DFT-LDA predicts that hexagonal yttrium disilicide has a lowest optical-branch frequency at the BZ center (negative for an imaginary mode) of 136.4 cm⁻¹. PBE0 gives O on the N site in sinoite (disilicon dinitride oxide) (remark: some electrons of O_N(-3) may be the host's own) a metastable (2-/3-) level relative to the valence band maximum of 6.40 eV. a hybrid's calculation of manganese's light (HSE06 ΔSCF on r2SCAN+U's structure, scaled to measurement) predicts that monoclinic strontium magnesium tantalate (P2_1/c) (ion: Mn2+) has a Mn²⁺ emission energy of 1.5 eV. r²SCAN gives monoclinic GeRu5 (P2/m) (+2% uniaxial strain parallel to [010]) an a of 3.750 angstrom, a cell length b of 3.859 angstrom, a c-axis length of 6.040 angstrom, a ρ of 11.55 g/cc, a mean nearest-neighbour distance of 2.612 angstrom and a d_min(Ge–first shell) of 2.691 angstrom.